DFT results

DFT (r2SCAN) run on Ag2SbS3 (Immm) finished: mean Bader charge (Ag) = 0.52 e, mean Bader charge (Sb) = 1.35 e, mean Bader charge (S) = -0.79 e
DD-RSH-CAM run on tetragonal LaCuOS (P4/nmm, tetragonal), P = 5 GPa finished: calculated band gap = 3.46 eV [experiment: LaCuOS (P4/nmm) at ambient pressure: band gap 3.1 eV]
DFT (r2SCAN) run on orthorhombic Cu3AsS4 (Pmn21, orthorhombic), calculated at 300 K finished: frequency below which heat is carried in 100 nm grains (50%) = 50 cm-1, frequency below which heat is carried in 100 nm grains (90%) = 106 cm-1
r2SCAN+rVV10 run on Rb2PoI6 (I4/m) finished: nearest neighbours (Po–I) = 3.00 Å, nearest neighbours (Rb–I) = 3.77 Å
MACE-MPA-0 (machine-learned potential) run on trigonal CGe2Si5 (P3m1, trigonal), applied [11-20]–[1-100] shear of +1.5% finished: energy relative to the unstrained cell = 0.494 meV/atom, shear stress = 0.562 GPa
DFT (r2SCAN) run on orthorhombic Zr3Pt3In2Al (Amm2, orthorhombic) finished: mean Bader charge (Zr) = 1.72 e, mean Bader charge (Pt) = -2.38 e, mean Bader charge (In) = 0.09 e, mean Bader charge (Al) = 1.80 e
r2SCAN+rVV10 with HSE06 band edges run on monoclinic Sr3ScP3 (P21/c, monoclinic), point defect P_i (remark: further charges may be stable) finished: transition level above valence band (+4/+3) = 0.06 eV, transition level below conduction band (+4/+3) = 2.29 eV, transition level above valence band (+3/+1) = 0.41 eV, transition level below conduction band (+3/+1) = 1.94 eV, transition level above valence band (+1/-1) = 0.90 eV, transition level below conduction band (+1/-1) = 1.45 eV
DFT (r2SCAN) run on orthorhombic Na3PtAg2Sn3 (Cmc21, orthorhombic) finished: net moment = 0.00 μB per atom